PET-OMat-S (machine-learned potential) gives tetragonal TaNbAu8Ag2 (P4/mmm, tetragonal) a V/N of 17.8 Å3/atom.
PBEsol gives trigonal Mg3Pd4In2 (P-3m1, trigonal) a V/N of 16.7 Å3/atom.
rev-vdW-DF2 predicts that Zr2Se3Te (P-6m2) has a V/N of 26.3 Å3/atom.
r2SCAN+U gives triclinic CuMn2Ti3(PO4)6 (P1, triclinic) a V/N of 12.3 Å3/atom.
r2SCAN predicts that tetragonal Co4Al3Si (P4/mmm, tetragonal) has a V/N of 11.1 Å3/atom.
r2SCAN+U+rVV10 gives trigonal KBiMnBr6 (P-31c, trigonal) a V/N of 34.1 Å3/atom.
r2SCAN gives trigonal Fe2Ga (P-3m1, trigonal) a V/N of 12.4 Å3/atom.
r2SCAN predicts that RbIn(SO4)2 (C2/m) has a V/N of 15.4 Å3/atom.
r2SCAN+rVV10 predicts that tetragonal Ag2CuAsTe4 (I-4, tetragonal) has a V/N of 29.2 Å3/atom.
PET-OMAD-S+D3(BJ) (machine-learned potential) predicts that Al3Tl2P3S3 (Pm) has a V/N of 22.5 Å3/atom.
r2SCAN predicts that hexagonal CaAgBi (P63mc, hexagonal) has a V/N of 26.6 Å3/atom.
r2SCAN predicts that rhombohedral Sr2La2CuW2O12 (R-3m, rhombohedral) has a V/N of 12.7 Å3/atom.
MACE-MPA-0 (machine-learned potential) predicts that trigonal Nb2C (P-3m1, trigonal) has a V/N of 14.1 Å3/atom.
Experimentally, C4HClN2S2 (P21/c) has a volume of 16.40 Å³/atom (100 K, diffraction). HSE06+D3(BJ) predicts that monoclinic C4HClN2S2 (P21/c, monoclinic) has a V/N of 16.3 Å3/atom.
r2SCAN predicts that NiAs-type MgSe (P63/mmc) (-0.75% biaxial strain in the (0001) plane) has a V/N of 20.2 Å3/atom.
r2SCAN+SOC predicts that tetragonal Mg2ScPb (P4/mmm, tetragonal) has a V/N of 22.4 Å3/atom.
r2SCAN gives Pt3Al5Si (C2/c) a V/N of 16.8 Å3/atom.
PET-OMat-S (machine-learned potential) predicts that monoclinic LaYbH2O4 (Pm, monoclinic) has a V/N of 12.0 Å3/atom.
r2SCAN gives monoclinic YGe3N5 (P21, monoclinic) a V/N of 12.6 Å3/atom.
PBEsol gives tetragonal Zr2V6Sb9 (P4/nmm, tetragonal) a V/N of 19.4 Å3/atom.
r2SCAN+U gives triclinic Li6V2O7 (P-1, triclinic) a V/N of 8.9 Å3/atom.
PBEsol gives tetragonal MgK2SnS4 (P-42m, tetragonal) a V/N of 29.5 Å3/atom.
r2SCAN gives monoclinic Hf31RuO64 (Cm, monoclinic) a V/N of 11.2 Å3/atom.
r2SCAN predicts that monoclinic Cs2K3PuO6 (C2/m, monoclinic) has a V/N of 20.9 Å3/atom.
When NaSbO3 (R-3) is measured, the volume is 12.92 Å³/atom (diffraction). r2SCAN predicts that rhombohedral NaSbO3 (R-3c, rhombohedral) has a V/N of 11.4 Å3/atom.
r2SCAN predicts that monoclinic Ag2Au6Sb (C2/m, monoclinic) has a V/N of 18.7 Å3/atom.
r2SCAN+rVV10 gives monoclinic KCrGeSe3 (P21/m, monoclinic) a V/N of 25.0 Å3/atom.
r2SCAN gives monoclinic CaCu2 (C2/m, monoclinic) a V/N of 19.2 Å3/atom.
r2SCAN+D3(BJ) predicts that rhombohedral NbS2 (R-3m, rhombohedral) (under 1.5 GPa) has a V/N of 19.2 Å3/atom.
Measurements on Nb5Ni (Fd-3m) at ambient pressure find a volume of 16.44 Å³/atom (diffraction). PBEsol predicts that orthorhombic Nb5Ni (Cmmm, orthorhombic) (under 5 GPa) has a V/N of 15.9 Å3/atom.
r2SCAN predicts that orthorhombic MnFeSi5 (Cmcm, orthorhombic) has a V/N of 13.1 Å3/atom.
r2SCAN gives orthorhombic CaLaCuS3 (Pnma, orthorhombic) a V/N of 21.2 Å3/atom.